BiI3 (DO5, R-3, hexagonal axes, 24 atoms per cell) by measurement -> unit cell volume 1010 Å³
Cu2PHO5 (Pnnm, Z = 4, 295 K, powder X-ray diffraction) by measurement -> unit cell volume 399 Å³
Ag3SbS3 (R3c, hexagonal axes, 42 atoms per cell) by measurement -> unit cell volume 933 Å³
Zr (α, hcp, P63/mmc, 2 atoms per cell, phase stable below 840 C) by measurement -> unit cell volume 47 Å³
NbFeSb (F-43m, Z = 4, polycrystal, X-ray diffraction) by measurement -> unit cell volume 211 Å³
Hf (hcp, P63/mmc, 2 atoms per cell) by measurement -> unit cell volume 44 Å³
SrMoO4 (scheelite, I41/a, Z = 4, 303 K, X-ray powder diffraction) by measurement -> unit cell volume 350 Å³
Nd7VSe8O4 (Pbam, Z = 2, diffraction) by measurement -> unit cell volume 891 Å³
KHC4O4F2 (Pbcm, Z = 4, 120 K, diffraction) by measurement -> unit cell volume 577 Å³
SrCrF6 (R-3m, hexagonal axes, Z = 3, diffraction) by measurement -> unit cell volume 300 Å³
YH9C5N2O8 (C2, 50 atoms per cell, 293 K, diffraction) by measurement -> unit cell volume 499 Å³
LuPd3 (Pm-3m, Z = 1, diffraction) by measurement -> unit cell volume 65 Å³
Na2Ti2Sb2O (anti-K2NiF4 type, I4/mmm, Z = 2) by measurement -> unit cell volume 284 Å³
Mn3P (Cr3P type, I-4, 32 atoms per cell) by measurement -> unit cell volume 385 Å³
LaCu5 (D2d, P6/mmm, 6 atoms per cell) by measurement -> unit cell volume 96 Å³
CdH4C4S4N6 (C2/c, Z = 4, 293 K, diffraction) by measurement -> unit cell volume 1060 Å³
BiFeO3 (rhombohedral R3c perovskite, R3c, 30 atoms per cell, 298 K, hexagonal axes) by measurement -> unit cell volume 375 Å³
C14H12Br2N8O4Pd (P-1, 41 atoms per cell, 293 K, diffraction) by measurement -> unit cell volume 470 Å³
CuH18C4N10Cl2O2 (P-1, 74 atoms per cell, diffraction) by measurement -> unit cell volume 721 Å³
Ag3P11 (Cm, 28 atoms per cell, diffraction) by measurement -> unit cell volume 569 Å³
NiO (NaCl type, Fm-3m, 8 atoms per cell, cubic phase, above about 470 K) by measurement -> unit cell volume 74 Å³
GdPt2In (P63/mmc, 8 atoms per cell, X-ray diffraction) by measurement -> unit cell volume 161 Å³
FeTiO3 (ilmenite, R-3, hexagonal axes, Z = 6, synthetic, X-ray diffraction) by measurement -> unit cell volume 316 Å³